Simulation summary

According to DD-r²SCANH, Bi2O6Te [Cmce] (at 6 GPa) has a calculated Eg (direct) of 3.404 eV and a median optical transition energy of 8.985 eV.

According to HSE06 hybrid DFT, BeCd2S4Zn [R3m] (+1.2% uniaxial strain along [11-20]) has a calculated Eg (direct) of 2.591 eV.

At the RS-DDH+SOC level, AlCu2GaS4 [I-4] shows a calculated Eg (direct) of 2.582 eV.

According to r2SCAN meta-GGA, ordered GeS0.25Te0.75 [R3m] (+1% biaxial strain in the (0001) plane) has a calculated Eg (direct) of 0.318 eV.

At the HSE06 hybrid DFT level, Sr2Ga2Al2TeS7 [Cm] (+1.2% uniaxial strain along [100]) shows a calculated Eg (direct) of 3.793 eV.

According to HSE06 hybrid DFT, Al3As5GaSc [Imm2] has a calculated Eg (direct) of 1.890 eV.

At the GFN1-xTB (tight binding) level, CSi [Imm2] shows a calculated Eg (direct) of 2.036 eV. Experiment gives CSi (cubic, F-43m) a smallest direct gap of 6.0 eV (300 K).

According to HSE06+D3, F4Xe [I4/m] has a calculated Eg (direct) of 5.395 eV.

According to HSE06 hybrid DFT, Ag2TlInS4 [I-4] has a calculated Eg (direct) of 0.890 eV.

According to r²SCAN+rVV10, Cd2MgO5Zn2 [R3m] has a calculated Eg (direct) of 0.638 eV.

According to DFT-LDA, Al4As4CdS [R3m] has a calculated Eg (direct) of 1.512 eV.

At the DFT (PBEsol) level, MgV2O6 [C2/m] shows a calculated Eg (direct) of 2.679 eV.

At the SCAN level, double perovskite GeLa2MgO6 (at 15 GPa) shows a calculated Eg (direct) of 5.088 eV.

According to HSE06+D3, CdSe [R-3m] has a calculated Eg (direct) of 1.681 eV and a harmonic mean of the directional hole effective masses of 0.612 mₑ. Experiment gives CdSe (P63mc) a band gap of 1.7 eV (300 K) and a hole mass of 0.6 m_e (density-of-states).

According to HSE06 hybrid DFT, Ba3O4Pt [I4/mmm] has a calculated Eg (direct) of 3.023 eV.

According to evGW0@r²SCAN, alpha-V2O5 [Pmmn] (+3% uniaxial strain along [010]) has a calculated Eg (direct) of 4.360 eV. In the lab, unstrained V2O5 (Pmmn) shows a smallest direct gap of 2.3 eV (powder, diffuse reflectance).

At the HSE06 hybrid DFT level, CdHgSTe [Cm] (+1.2% shear strain between [010] and [001]) shows a calculated Eg (direct) of 0.637 eV, an elastic strain energy of 0.244 meV/atom and a shear stress of 0.216 GPa.

At the HSE06 hybrid DFT level, Cd2Se4TeZn3 [R3m] (on the lattice of Mg2Zn3Se4Te) shows a calculated Eg (direct) of 0.832 eV.

At the HSE06 hybrid DFT level, AgSe3SrY [Cmcm] shows a calculated Eg (direct) of 2.448 eV.

At the WC level, ordered MgSe0.8Te0.2 [I4/mmm] shows a calculated Eg (direct) of 1.514 eV.

At the HSE06 hybrid DFT level, the ordered Mg0.5Hg0.5Te(110) surface [I-42d] (11.4 Å film) shows a calculated Eg (direct) of 2.084 eV.

According to HSE06 hybrid DFT, the BrCl5Cs2Ge(100) surface [I4mm] (7.3 Å film) has a calculated Eg (direct) of 3.519 eV.

At the HSE06 hybrid DFT level, Cs2BaCaZnSe4 [Cm] (+1% biaxial strain in the (010) plane) shows a calculated Eg (direct) of 2.561 eV.

According to HSEsol, AgLiO4Sr2 [P4/mmm] has a calculated Eg (direct) of 2.489 eV, a G_Hill of 54.19 GPa, a Hill Young's modulus EH of 138.1 GPa, a single-crystal elastic constant C11 of 260.3 GPa, a single-crystal elastic constant C12 of 46.33 GPa and a single-crystal elastic constant C13 of 34.98 GPa.

According to DD-r²SCANH, hexagonal SZn (+4.5% shear strain between [0001] and [11-20]) has a calculated Eg (direct) of 3.825 eV. Experimentally, unstrained SZn (2H, P63mc) has a band gap of 3.91 eV (2 K, gap at Gamma).

At the PBEsol+D3(BJ) level, AgGaSe4Zn2 [I-42m] shows a calculated Eg (direct) of 0.661 eV.

At the DFT (PBEsol) level, Ac2O4Zn [I4/mmm] shows a calculated Eg (direct) of 2.884 eV.

According to B1WC, Al3As3GaSb [P3m1] has a calculated Eg (direct) of 0.984 eV.

At the HISS level, Al2AsB2N3 [Cmm2] (remark: doubtful) shows a calculated Eg (direct) of 0.401 eV.

According to rev-vdW-DF2, PdGa2F8 [C2/m] (remark: doubtful: a missing or small moment may come from starting with too little spin, or none) has a calculated Eg (direct) of 0.442 eV.

At the MGGAC level, BeAl2Te3Se [P1] (+3% uniaxial strain along [100], other dimensions held) shows a calculated Eg (direct) of 2.677 eV.

According to HSEsol, α-N4Si3 (+3% biaxial strain in the (11-20) plane) has a calculated Eg (direct) of 6.062 eV. In experiments on unstrained N4Si3 (P31c), the optical gap is 5.6 eV (powder, diffuse reflectance edge).